Benchmark for α-LiAlO2 (R-3m)

Density
- calculated, HSE06 hybrid DFT: 3.43 g/cm³
- calculated, r2SCAN0: 3.5 g/cm³
- calculated, PBE0: 3.43 g/cm³
- calculated, DFT (PBE): 3.31 g/cm³
- calculated, DFT-LDA: 3.516 g/cm³
- calculated, DFT (PBEsol): 3.401 g/cm³
- calculated, r2SCAN+D4: 3.46 g/cm³
- calculated, HSE06+D3: 3.57 g/cm³
- calculated, r2SCANh: 3.45 g/cm³
- calculated, r2SCAN meta-GGA: 3.42 g/cm³
- calculated, r2SCAN+rVV10: 3.45 g/cm³
- experiment: 3.41 g/cm³ (α)
- experiment: 3.4 g/cm³ (α, theoretical density)
- experiment: 3.401 g/cm³ (α)

Heat capacity at 300 K
- calculated, DFT (PBEsol): 69.4 J/(K mol LiAlO2)
- calculated, PBEsol, quasi-harmonic to first order, at constant pressure, with the electrons' part, if any: 70.8 J/(K mol LiAlO2)
- calculated, PET-OMAD-S (machine-learned potential): 70.6 J/(K mol LiAlO2)
- experiment: 67.83 J/(mol K) (heat capacity, α, 298.15 K)

Lattice constant a
- calculated, DFT (PBEsol): 2.803 Å
- calculated, DFT-LDA: 2.779 Å
- calculated, r2SCAN meta-GGA: 2.795 Å
- calculated, DFT (PBE): 2.825 Å
- experiment: 2.799 Å
- experiment: 2.8 Å (α)
- experiment: 2.801 Å (α, NaHF2 type)

Lattice constant c
- calculated, DFT (PBE): 14.34 Å
- calculated, DFT (PBEsol): 14.19 Å
- calculated, r2SCAN meta-GGA: 14.13 Å
- calculated, DFT-LDA: 13.97 Å
- experiment: 14.214 Å (α, NaHF2 type)
- experiment: 14.18 Å (α)
- experiment: 14.216 Å (α)